{"formula": "trigonal ThLi₂P₂", "sg": "P3̄m1, trigonal", "xc": "DFT-r2SCAN", "electric field gradient (EFG) Vzz at lithium nuclei [×10²¹ V/m²]": -0.007, "ηQ(Li)": 0.00, "Li NQCC (absolute value) [MHz]": 0.0067, "highest ν_NQR(Li) [MHz]": 0.0034, "electric field gradient (EFG) Vzz at thorium nuclei [×10²¹ V/m²]": 8.86, "ηQ(Th)": 0.00}
{"formula": "tetragonal HgLa₅Te₄", "sg": "I4/m, tetragonal", "xc": "r2SCAN+rVV10", "V/N [Å³ per atom]": 33.6}
{"formula": "Ba5In2Sb6", "sg": "Pbam", "xc": "r2SCAN+rVV10", "effective mass of holes in the c direction [m0]": 0.18, "b-axis hole mass mh,b [m0]": 0.67, "hole eff. mass (a direction) [m0]": 3.9}
{"formula": "monoclinic TaAgBa₂O₅", "sg": "P2₁/m, monoclinic", "xc": "DFT-r2SCAN", "theoretical band gap Eg [eV]": 2.28}
{"formula": "orthorhombic GaZnF₅", "sg": "Immm, orthorhombic", "xc": "DFT-r2SCAN", "theoretical band gap Eg [eV]": 4.86}
{"formula": "orthorhombic CuLuEuS₃", "sg": "Cmcm, orthorhombic", "xc": "DFT-r2SCAN", "Lu NQCC (absolute value) [MHz]": 236, "highest ν_NQR(Lu) [MHz]": 46.8, "electric field gradient (EFG) Vzz at copper nuclei [×10²¹ V/m²]": 1.26, "ηQ(Cu)": 0.69, "Cu NQCC (absolute value) [MHz]": 6.72, "highest ν_NQR(Cu) [MHz]": 3.61}
{"formula": "orthorhombic CuCa₂Ge₃", "sg": "Pmm2, orthorhombic", "xc": "DFT-r2SCAN", "electric field gradient (EFG) Vzz at copper nuclei [×10²¹ V/m²]": 5.27, "ηQ(Cu)": 0.62, "Cu NQCC (absolute value) [MHz]": 28.0, "highest ν_NQR(Cu) [MHz]": 14.9}
{"formula": "orthorhombic Sn₄RhNiCa₂", "sg": "Amm2, orthorhombic", "xc": "DFT-r2SCAN", "B0 [GPa]": 69}
{"formula": "defect chalcopyrite CdAl2Se4", "sg": "I-4", "xc": "SOGGA", "min. optical phonon freq. at Γ (imag. as negative) [cm⁻¹]": 64.06, "ε∞ (isotropic average)": 6.607, "long-wavelength index of refraction (isotropic average)": 2.570, "Δn (ne − no)": -0.022}
{"formula": "orthorhombic InZr₄N₂", "sg": "Cmcm, orthorhombic", "xc": "DFT-r2SCAN", "ρλ along the worst axis [×10⁻¹⁶ Ω m²]": 37.3}
{"formula": "CdI2-type GeI2", "sg": "P-3m1", "case": "+0.75% biaxial strain in the (0001) plane", "xc": "r2SCAN+rVV10", "min. optical phonon freq. at Γ (imag. as negative) [cm⁻¹]": 54.98}
{"formula": "monoclinic V₂YCaO₆", "sg": "Pc, monoclinic", "xc": "r2SCAN+U", "shear modulus of elasticity [GPa]": 98.9, "Young's modulus [GPa]": 253, "Poisson's ratio ν": 0.28, "crystal density [g cm⁻³]": 4.93, "bulk modulus B [GPa]": 190, "universal anisotropy index (5G_V/GR + KV/KR − 6)": 0.12}
{"formula": "hexagonal Ca₃As₂P", "sg": "P6̄2m, hexagonal", "case": "-1.5% uniaxial strain along [0001]", "xc": "DFT-PBEsol", "min. optical phonon freq. at Γ (imag. as negative) [cm⁻¹]": 93.72}
{"formula": "rhombohedral GdKTe₂", "sg": "R3̄m, rhombohedral", "case": "+1.6% uniaxial strain along [0001]", "xc": "DFT-r2SCAN", "V/N [Å³ per atom]": 36.7, "observed": "unstrained GdKTe2 (R-3m): volume = 35.66 Å³/atom (diffraction)"}
{"formula": "rhombohedral InCdAsS", "sg": "R3m, rhombohedral", "xc": "r2SCAN+rVV10", "electric field gradient (EFG) Vzz at cadmium nuclei [×10²¹ V/m²]": -4.65, "ηQ(Cd)": 0.00, "electric field gradient (EFG) Vzz at indium nuclei [×10²¹ V/m²]": 8.39, "ηQ(In)": 0.00, "In NQCC (absolute value) [MHz]": 157, "highest ν_NQR(In) [MHz]": 26.1}
{"formula": "monoclinic C₁₂H₈AgN₅O₃", "sg": "C2, monoclinic", "case": "at 4.5 GPa", "xc": "r2SCAN+D3(BJ)", "remark": "doubtful", "hole eff. mass (directional harmonic avg.) [m0]": 3.901}
{"formula": "Be2ZnCdTe4", "sg": "Pm", "xc": "vdW-DF-cx", "remark": "doubtful", "hole eff. mass (directional harmonic avg.) [m0]": 0.308}
{"formula": "monoclinic C₂H₈NO₆P", "sg": "P2₁/c, monoclinic", "xc": "r2SCAN+rVV10", "average Bader volume per C atom [Å3]": 6.8, "average Bader volume per H atom [Å3]": 2.6, "average Bader volume per P atom [Å3]": 2.9, "average Bader volume per O atom [Å3]": 16.8, "average Bader volume per N atom [Å3]": 12.6}
{"formula": "P6₃/m Ti₃Se₄(112̄0) deposited on P3̄m1 TiS₂(0001)", "xc": "r2SCAN+rVV10 with HSE06 band edges", "remark": "this method failed a lab check: a barrier's change between two metals on one substrate", "barrier height ΦBn [eV]": 0.25, "barrier height ΦBp [eV]": 0.37}
{"formula": "Ni₂Pt", "case": "(010)-oriented slab, about 11 Å thick", "xc": "DFT-HSE06", "theoretical band gap Eg [eV]": 0.00}
{"formula": "monoclinic Pd₆Ni₂Mo", "sg": "C2/m, monoclinic", "xc": "DFT-r2SCAN", "Ni NQCC (absolute value) [MHz]": 12.8, "highest ν_NQR(Ni) [MHz]": 6.53}
{"formula": "orthorhombic Bi₂La₄S₉(100) slab", "sg": "Pnma, orthorhombic", "case": "top layer half a plane of S, then S, La, BiS, Bi, S, S, S, S, La, La, La, S, S, S, S, La, La, La, S, S, S, S, Bi, BiS, La, S, 2 S and S", "xc": "r2SCAN+rVV10", "lowest empty surface level below the bottom of the conduction band [eV]": 0.14, "average surface stress (fxx + fyy)/2 (positive in tension) [N/m]": -0.1}
{"formula": "monoclinic Ca₅SrS₆", "sg": "C2/m, monoclinic", "case": "Cl substitutional on S, site 8j at 0.24 0.33 0.75, in the growth that favours it most", "xc": "r2SCAN with HSE06 band edges", "remark": "further charges may be stable", "defect formation energy ΔHD,q (q = +1, EF = EV) [eV]": -3.06, "defect formation energy ΔHD,q (q = 0, EF = EV) [eV]": 0.32}
{"formula": "tetragonal AlGa₂ZnY", "sg": "I4̄m2, tetragonal", "xc": "DFT-r2SCAN", "interband part of Im ε(ω) at a photon energy of 0.5 eV": 63, "interband part of Im ε(ω) at a photon energy of 0.75 eV": 49, "interband part of Im ε(ω) at a photon energy of 1 eV": 31, "interband part of Im ε(ω) at a photon energy of 1.25 eV": 26, "interband part of Im ε(ω) at a photon energy of 1.5 eV": 31, "interband part of Im ε(ω) at a photon energy of 2 eV": 23}
{"formula": "La2CF2", "sg": "P-3m1", "xc": "DFT-r2SCAN", "electron occupation of the 5d subshell per lanthanum atom": 1.5, "occupied La 5d band centre relative to the VBM [eV]": -2.46, "electron occupation of the 4f subshell per lanthanum atom": 0.2, "occupied La 4f band centre relative to the VBM [eV]": -1.82, "electron occupation of the 2p subshell per carbon atom": 3.3, "occupied C 2p band centre relative to the VBM [eV]": -0.35}
{"formula": "I4₁/amd HfSiO₄(100)/F4̄3m ErNiSb(100) interface", "xc": "r2SCAN+rVV10", "work of interfacial separation [J m⁻²]": 1.52, "shortest interatomic distance across the interface [angstrom]": 2.20, "interface dipole potential [eV]": 0.400}
{"formula": "GaAs/GaP heterojunction on a (001) GaAs₀.₆P₀.₄ substrate", "xc": "HSE06+SOC", "conduction band offset ΔEc (positive if lower in GaAs) [eV]": -0.000771, "valence band offset ΔEv (positive if lower in GaP) [eV]": 0.457, "theoretical energy gap of GaAs [eV]": 1.39, "theoretical energy gap of GaP [eV]": 1.85}
{"formula": "tetragonal InTlNa₂Se₄", "sg": "I4̄, tetragonal", "xc": "r2SCAN+rVV10", "Pugh's ductility index (B/G)": 4.03, "compressional wave velocity [km s⁻¹]": 2.55, "transverse speed of sound [km s⁻¹]": 1.10, "Debye sound velocity vD [km s⁻¹]": 1.24, "Debye temp. [K]": 119, "glass limit of κ_lat [W m⁻¹ K⁻¹]": 0.27}
{"formula": "ML MoSi₂N₄ supported on Os(0001)", "xc": "r2SCAN+rVV10", "unrelaxed separation energy per unit area [J m⁻²]": 0.446, "height of the monolayer above the substrate surface [angstrom]": 3.44, "WF of the contact [eV]": 5.40, "vacuum-level shift ΔE_vac upon sheet adsorption [eV]": -0.896}
{"formula": "tetragonal SnPd₅Ca₂", "sg": "I4mm, tetragonal", "xc": "DFT-r2SCAN", "partial DOS of Ca 3d states at EF per eV and Ca atom": 0.079, "partial DOS of Pd 4d states at EF per eV and Pd atom": 0.19, "partial DOS of Sn 5s states at EF per eV and Sn atom": 0.031, "partial DOS of Sn 5p states at EF per eV and Sn atom": 0.41}
{"formula": "monoclinic nickel(III) phosphate (NiPO₄)", "sg": "P2₁/c, monoclinic", "xc": "r2SCAN+U shifted to the HSE06 gap", "nc(589 nm)": 1.90, "index of refraction for 589 nm light polarized perpendicular to the bc-plane": 1.94, "index of refraction along b at a wavelength of 589 nm": 1.99}
{"formula": "tetragonal PdRhTi₄(101) slab", "sg": "P4/mmm, tetragonal", "case": "11.6 Å film", "xc": "BEEF-vdW", "average DOS within approximately ±0.2 eV of the Fermi level [states/eV per atom]": 0.909}